Formula  Symmetry  experiment  Method  Remark  Result
BaPd2As2  P4/nmm, no. 129  BaPd2As2 (P4/mmm): band gap = 0 eV (a metal, no gap)  hybrid DFT (HSE06)  -  theoretical band gap Eg 0.0 eV
Rb4CrBr6  P4/mnc, no. 128  -  r²SCAN+U+rVV10  -  cell volume per atom 34 Å3/atom
CdZn2Sn3N6 (210) surface  Pna21, no. 33  -  r²SCAN+rVV10  may be polar  surface energy 1.7 J/m^2
RbGeIBr2  P21/m, no. 11  -  r²SCAN+rVV10  -  cell volume per atom 36 Å3/atom